Within DFT (r2SCAN), YAl₂Si₂ (P3̄m1, No. 164) is found to have a λ of 0.28, a Σλ_ν/λ for the three lowest phonon branches (ν = 1–3) of 36 %, a superconducting critical temperature Tc of 0.00 K, a Tc^aniso of 0.00 K, a γ (with electron-phonon mass enhancement) of 4.6 mJ/(K² mol of formula units) and a density of states at the Fermi level for both spins of 0.31 per eV per atom. In the lab, it shows a Sommerfeld coefficient of 5.9 mJ/(mol K²) (CaAl2Si2 type, polycrystal, trace of Al impurity, relaxation calorimetry).
Within PBEsol+DMFT at 600 K with a fixed double counting, paramagnetic, orthorhombic manganese phosphide (Pnma, No. 62) (double counting: fixed, bands: pbesol, kelvin: 600) is found to have a band gap of the paramagnetic state from DMFT of 0.0 eV, a ratio of the DMFT effective mass to the band mass of 2.60, a Sommerfeld parameter γ per f.u. in dynamical mean-field theory (DMFT) of 12.7 mJ/(mol K²), a maximum single-axis long-lived local moment of the paramagnetic phase from DMFT of 1.20 Bohr magnetons and a largest DMFT instantaneous local moment m_inst along the spin quantisation axis of 2.21 Bohr magnetons. Experimentally, MnP (Pnma) has a band gap of 0 eV (a metal, no gap) and a Sommerfeld coefficient of 8.3 mJ/(mol K²) (roughly).
ordered Mg₀.₅Hg₀.₅S (Cm, No. 8) was studied in DFT (r2SCAN), where its vibrational contribution to the entropy at 50 K equals 13.8 J/(mol K), its vibrational contribution to the entropy at 100 K equals 28.4 J/(mol K), its vibrational contribution to the entropy at 200 K equals 52.4 J/(mol K), its vibrational contribution to the entropy at 298 K equals 69.6 J/(mol K), its vibrational contribution to the entropy at 600 K equals 102.8 J/(mol K) and its vibrational contribution to the entropy at 1000 K equals 128.0 J/(mol K).
Within DFT (r2SCAN), Pd₉Ga₂Sb (P4/mmm, No. 123) is found to have an E_above_hull of 43 meV/atom, an energy of cohesion of 4.20 eV/atom, a D(EF) of 0.67 per eV per atom, a bare linear specific-heat coefficient γb of 19.0 mJ/(mol K²), a mass density of 11.12 g/cc and a SOC-corrected formation energy of -0.436 eV/atom.
Within DFT (r2SCAN), Zr₂FeCu (P4/mmm, No. 123) is found to have an E_above_hull of 72 meV/atom, an energy of cohesion of 5.08 eV/atom, a D(EF) of 0.82 per eV per atom, a bare linear specific-heat coefficient γb of 7.72 mJ/(mol K²) and a mass density of 7.38 g/cc.
Within PBEsol+DMFT, Ti₂SiN (R3̄m, No. 166) (using the Ti₂GeN cell parameters) is found to have an electronic specific heat coefficient of 7.288 mJ/(mol K²).
Within r²SCAN+U, 2H-cuprous ferrite (CuFeO2) (P6₃/mmc, No. 194) is found to have a mean atomic volume Vat (T = 300 K) of 11.53 Å3/atom, a density at 300 K of 5.45 g/cc, a B_static of 149 GPa, a 0 K bulk modulus of 146 GPa, a 300 K bulk modulus of 145 GPa and an isobaric heat capacity at 300 K of 79.6 J/(mol K). When it is measured, the volume is 11.42 Å³/atom (diffraction). When CuFeO2 (R-3m) is measured, the bulk modulus is 148 GPa (powder, high-pressure X-ray diffraction) and the heat capacity is 19.13 cal/(mol K) (298 K). When CuFeO2 (delafossite, R-3m) is measured, the density is 5.41 g/cm³ (natural mineral).
the Y₂CoAg (110) surface (P4/mmm, No. 123) (4.7 Å thin film) was studied in PBEsol+DMFT, where its electronic specific heat coefficient equals 13.592 mJ/(mol K²).
Hf2CrIn (P4/mmm) was studied in PBEsol+DMFT, where its electronic specific heat coefficient equals 7.640 mJ/(mol K²).
Within DFT (r2SCAN), Zr₄In₃ (P6/mmm, No. 191) is found to have an E_above_hull of 15 meV/atom, an energy of cohesion of 4.66 eV/atom, a D(EF) of 0.35 per eV per atom, a bare linear specific-heat coefficient γb of 5.81 mJ/(mol K²) and a mass density of 7.59 g/cc.
Within r²SCAN, harmonic, at constant volume, Ti₄MoC₅ (R3̄m, No. 166) (element: Mo) is found to have a constant-volume heat capacity at 298 K (r2SCAN, harmonic approximation) of 174 J/(mol K).
Within r²SCAN+rVV10, Hf₄BTe₅ (C2/m, No. 12) is found to have an E_above_hull of 63 meV/atom, an energy of cohesion of 5.44 eV/atom, a D(EF) of 0.32 per eV per atom, a bare linear specific-heat coefficient γb of 7.5 mJ/(mol K²), a mass density of 9.11 g/cc and a SOC-corrected formation energy of -0.880 eV/atom.
Nb2W (I4/mmm) was studied in PBEsol+DMFT, where its electronic specific heat coefficient equals 7.857 mJ/(mol K²).
Within r²SCAN+rVV10, Hf₂TiTe₄ (C2/m, No. 12) is found to have an E_above_hull of 6 meV/atom, an energy of cohesion of 4.94 eV/atom, a D(EF) of 0.54 per eV per atom, a bare linear specific-heat coefficient γb of 8.89 mJ/(mol K²), a mass density of 8.38 g/cc and a SOC-corrected formation energy of -0.885 eV/atom.
Within r²SCAN+rVV10, 2H-WSe2 (P63/mmc) is found to have a constant-volume heat capacity (Cv, 50 K) of 16.2 J/(mol K), a constant-volume heat capacity (Cv, 100 K) of 42.0 J/(mol K), a constant-volume heat capacity (Cv, 200 K) of 63.3 J/(mol K), a constant-volume heat capacity (Cv, 298 K) of 69.3 J/(mol K), a constant-volume heat capacity (Cv, 600 K) of 73.5 J/(mol K) and a constant-volume heat capacity (Cv, 1000 K) of 74.4 J/(mol K). Experiment gives it a heat capacity of 72.6 J/(mol K) (298.15 K).
Within DFT (r2SCAN), VFeRuIr (Pmmm, No. 47) is found to have an E_above_hull of 67 meV/atom, an energy of cohesion of 5.95 eV/atom, a D(EF) of 0.65 per eV per atom, a bare linear specific-heat coefficient γb of 6.16 mJ/(mol K²), a mass density of 12.59 g/cc and a SOC-corrected formation energy of -0.264 eV/atom.
Within DFT (r2SCAN), V₆CrGa (Amm2, No. 38) is found to have an E_above_hull of 69 meV/atom, an energy of cohesion of 4.37 eV/atom, a D(EF) of 1.10 per eV per atom, a bare linear specific-heat coefficient γb of 20.80 mJ/(mol K²) and a mass density of 6.74 g/cc.
RhSn₂ (Cmce, No. 64) was studied in PBEsol+DMFT, where its electronic specific heat coefficient equals 2.283 mJ/(mol K²).
ZrMn₃Zn₉ (C2/m, No. 12) was studied in DFT (r2SCAN), where its E_above_hull equals 42 meV/atom, its energy of cohesion equals 2.33 eV/atom, its D(EF) equals 0.24 per eV per atom, its bare linear specific-heat coefficient γb equals 7.4 mJ/(mol K²) and its mass density equals 7.22 g/cc.
Within DFT (r2SCAN), Sr₂FeH₆ (Fm3̄m, No. 225) is found to have a constant-volume heat capacity (Cv, 50 K) of 23.4 J/(mol K), a constant-volume heat capacity (Cv, 100 K) of 52.2 J/(mol K), a constant-volume heat capacity (Cv, 200 K) of 78.3 J/(mol K), a constant-volume heat capacity (Cv, 298 K) of 104.4 J/(mol K), a constant-volume heat capacity (Cv, 600 K) of 162.9 J/(mol K) and a constant-volume heat capacity (Cv, 1000 K) of 196.2 J/(mol K).
zirconium(IV) sulfide (ZrS2) (Fd3̄m, No. 227) was studied in DFT (r2SCAN), where its constant-volume heat capacity (Cv, 50 K) equals 15.0 J/(mol K), its constant-volume heat capacity (Cv, 100 K) equals 37.2 J/(mol K), its constant-volume heat capacity (Cv, 200 K) equals 60.3 J/(mol K), its constant-volume heat capacity (Cv, 298 K) equals 67.8 J/(mol K), its constant-volume heat capacity (Cv, 600 K) equals 72.9 J/(mol K) and its constant-volume heat capacity (Cv, 1000 K) equals 74.1 J/(mol K). Measurements on ZrS2 (P-3m1) find a heat capacity of 68.8 J/(mol K) (298 K).
Ca₂HgZnS₄ (I4̄, No. 82) was studied in harmonic phonons in HSE06 (as a correction to r²SCAN's), where its vibrational entropy at 298 K (HSE06) equals 277.6 J/(mol K), its harmonic vibrational specific heat Cv at T = 298 K calculated with HSE06 equals 184.8 J/(mol K), its upper edge divided by lower edge of the lowest-frequency gap in the HSE06 phonon spectrum (set to 1 without a gap) equals 1.17, its highest Γ-point phonon frequency without LO-TO splitting (HSE06) equals 290 cm⁻¹, its frequency of the most unstable phonon mode in HSE06 (negative, or 0 if all modes are stable) equals 0 cm⁻¹ and its lowest zone-center optical phonon frequency (HSE06, imaginary shown as negative) equals 56 cm⁻¹.
Within PBEsol+DMFT, VW₇ (P4/mmm, No. 123) is found to have an electronic specific heat coefficient of 8.112 mJ/(mol K²).
W₂NiRh (Pmm2, No. 25) was studied in DFT (r2SCAN), where its E_above_hull equals 107 meV/atom, its energy of cohesion equals 6.53 eV/atom, its D(EF) equals 0.64 per eV per atom, its bare linear specific-heat coefficient γb equals 6.04 mJ/(mol K²), its mass density equals 15.8 g/cc and its SOC-corrected formation energy equals -0.004 eV/atom.